DFT results

Crystal  Symmetry  System  Method  Remark  Result  experiment
Zn16CO15  Cm, No. 8  -  B3LYP  -  cell volume per atom 12.4 Å³/atom  -
magnesium cyanamide (MgCN2)  P63/mmc, No. 194  interstitial H atom, defect formation energy minimized over growth conditions  r2SCAN with HSE06 band edges  -  formation energy at the VBM for charge state +1 0.07 eV; formation energy at the VBM for charge state -1 5.07 eV  -
Cs2SrCrI6  C2/m  -  r2SCAN+U+rVV10  -  E_form -1.47 eV per atom  -
r-TiAl2  -  pressure: 5 GPa  EAM (force field)  -  cell volume per atom 16.0 Å³/atom  TiAl2 (Cmmm) at ambient pressure: volume = 16.09 Å³/atom (diffraction)
Fe5GaB2  I4/mcm  -  r2SCAN meta-GGA  -  cell volume per atom 10.3 Å³/atom  -
orthorhombic PtSi (100)/cubic BaSnO3 (100) stack  -  -  r2SCAN+rVV10  this method failed a lab check: work of separation  separation work 2.63 J m⁻²  -
SrAu2ZnGa2  P-3m1, No. 164  -  r2SCAN meta-GGA  -  average Sr Bader charge 1.43 e; average Au Bader charge -1.14 e; average Zn Bader charge 0.45 e; average Ga Bader charge 0.20 e  -
NiPdAg  P4/nmm, No. 129  -  r2SCAN meta-GGA  -  reflectance (λ = 450 nm) 61 %; reflectance (λ = 550 nm) 64 %; reflectance (λ = 633 nm) 65 %; reflectance (λ = 650 nm) 66 %  -
Gd3Si5/ZnSe (001)  -  -  r2SCAN meta-GGA  -  interface energy per unit area -0.837 J m⁻²  -
CoPdPt14  Amm2, No. 38  -  r2SCAN meta-GGA  -  Co–Pt nearest-neighbor distance 2.72 Å; shortest Pt–Pt bond length 2.73 Å; Pd–Pt nearest-neighbor distance 2.74 Å  -
2H-niobium diselenide  P63/mmc, No. 194  (0001) biaxial strain, ε = +3%  PBEsol+DMFT  -  maximum PM-phase persistent d-shell moment 0.326 Bohr magnetons; maximum equal-time d-shell moment 1.718 Bohr magnetons; mass enhancement factor 1.248  -
CrSeI  Cmcm  -  r2SCAN+rVV10  -  E_above_hull 21 meV atom⁻¹; E_coh per atom 3.36 eV per atom; ρ 4.86 g/cc; formation enthalpy with spin-orbit coupling -0.721 eV per atom  -
Ti2Pd2Cu2InAl  P-4m2, No. 115  -  r2SCAN meta-GGA  -  imaginary part of the interband dielectric function at 3 eV 14; imaginary part of the interband dielectric function at 5 eV 11  -
TaNbO2Br4I2  Cm, No. 8  uniaxially strained by +1.6% along [001]  HSEsol  -  calculated smallest direct gap 1.785 eV  -
Sr2CaPt4Ge3  P-4m2, No. 115  -  r2SCAN meta-GGA  -  DOS(EF) 0.53 per eV per atom  -
CsTl2ClF2  P21/m  -  r2SCAN+rVV10  -  E(VB) − E(VB−1) 0.22 eV  -
Ti3TeSe6  P-3m1, No. 164  -  r2SCAN+rVV10  -  ħω_p 3.48 eV; rms Fermi velocity ⟨v_F²⟩^(1/2) 5.97 ×10⁵ m/s; figure of merit ρ0λ 31.3 ×10⁻¹⁶ Ω m²; lowest Drude plasma frequency 0.52 eV; largest intraband plasma frequency 4.24 eV; product of bulk resistivity and mean free path (ρ0λ) along the optimal axis 21.2 ×10⁻¹⁶ Ω m²  -
DyMg3  Fm-3m, No. 225  -  r2SCAN meta-GGA  -  elastic shear modulus 29.7 GPa; Young's modulus 72.4 GPa; Poisson's ratio σ 0.22; ρ 4.04 g/cc; K 43.1 GPa; universal elastic anisotropy index 1.7  -
gallium(III) telluride (Ga2Te3)  Imm2, No. 44  -  r2SCAN and r2SCAN+rVV10  signs depend on the cell's orientation  linear EO (Pockels) coefficient r13 11.1 pm/V; linear EO (Pockels) coefficient r51 10.0 pm/V; linear EO (Pockels) coefficient r33 5.08 pm/V; linear EO (Pockels) coefficient r42 -3.90 pm/V; linear EO (Pockels) coefficient r23 -3.49 pm/V  -
ScRh2Sb  I4/mmm, No. 139  -  r2SCAN meta-GGA  -  elastic stiffness constant C11 229 GPa; elastic stiffness constant C12 139 GPa; elastic stiffness constant C13 143 GPa; elastic stiffness constant C33 235 GPa; elastic stiffness constant C44 65.3 GPa; elastic stiffness constant C66 127 GPa  -
Ag2Ti4O9  C2/m, No. 12  interstitial H atom  DD-RSH-CAM  -  (0/1+) charge transition level above the VBM 2.85 eV; donor ionization energy (0/1+) 1.39 eV; acceptor ionization energy (1−/0) 4.08 eV  -
VPt2N  R3m, No. 160  -  r2SCAN meta-GGA  -  E_form -0.60 eV per atom  -
strontium hexaaluminate (SrAl12O19)  P63/mmc, No. 194  -  r2SCAN meta-GGA  -  E_form -3.32 eV per atom  -
rutile germanium dioxide  -  substitutional F impurity at the O site complexed with a substitutional Al impurity at the Ge site  PBE0  -  E_bind (Al_Ge (q = -1) + F_O (q = +1) → (Al_Ge-F_O) (q = 0), energy cost of separating the pair) 0.69 eV  -
Ca2FePtO6  C2/m, No. 12  -  r2SCAN+U  -  net magnetization 0.00 Bohr magnetons per atom  -
ErAsSe  Pnma, No. 62  for T = 300 K  r2SCAN meta-GGA  -  cubic anharmonic force as a percentage of the harmonic force at classical thermal displacements 17; four-phonon share of heat-carrying phonon scattering in per cent 9; wave-like tunneling share of κL in percent 2  -
Hf2Sn2Se3S5  Cm  -  r2SCAN+D3(BJ)  -  ρ 5.694 g/cc; average nearest-neighbor distance 2.588 Å; a 25.16 Å; lattice constant b 3.703 Å; unit cell dimension c 6.399 Å; lattice parameter β (conventional cell) 104.1 °  -
Y2ScPd9  P4/mmm, No. 123  -  r2SCAN meta-GGA  -  mean imaginary dielectric constant ε₂ due to interband transitions at wavelengths of 800 to 2500 nm 6.8  -
Ti5Ga3O  P63/mcm, No. 193  -  r2SCAN+DMFT at 600 K with a fixed double counting  -  DMFT magnetic-ion character of the band-edge states (lesser of the two edge values, 0 if there is no gap or a broad band defines it) 0.00 %  -
La3CoIn3Si2  P-62m  -  r2SCAN meta-GGA  -  Co quadrupolar coupling magnitude 65.9 MHz; highest Co NQR frequency 14.1 MHz; Vzz at the In nucleus -11.9 ×10²¹ V/m²; quadrupole asymmetry parameter for indium 0.01; In quadrupolar coupling magnitude 223 MHz; highest In NQR frequency 37.1 MHz  -
Y6Ir2O  P21/c  -  r2SCAN meta-GGA  -  Vzz at the O nucleus 1.18 ×10²¹ V/m²; quadrupole asymmetry parameter for oxygen 0.93; O quadrupolar coupling magnitude 0.728 MHz; highest O NQR frequency 0.195 MHz  -
Tl2TeI4Cl2  C2/m, No. 12  -  r2SCAN+rVV10  -  electron effective mass 0.42 mₑ  -